L21 YCu2In was studied in GGA-PBEsol, where its atomic volume equals 17 Å³ per atom. Experiment gives it a volume of 17.98 Å³/atom (diffraction).
Ti7Mn4Co4Ga intermetallic (P-43m) was studied in r²SCAN, where its atomic volume equals 13 Å³ per atom.
Within MS1, Hf2CSi (Pmn2_1) is found to have an atomic volume of 16 Å³ per atom.
Within r²SCAN, Zr2V3Mn intermetallic (R-3m) is found to have an atomic volume of 17 Å³ per atom.
La2Pd7Al12 intermetallic (P-6) was studied in r²SCAN, where its atomic volume equals 17 Å³ per atom.
Within r²SCAN, HgGeBiSb (I2_12_12_1) ((1,1) superlattice) is found to have an atomic volume of 33 Å³ per atom.
Within optB88-vdW, K2TlAsCl6 (R3) is found to have an atomic volume of 31 Å³ per atom.
Within PET-OMat-S (machine-learned potential), WNi4Ag3 intermetallic (I4/mmm) is found to have an atomic volume of 14 Å³ per atom.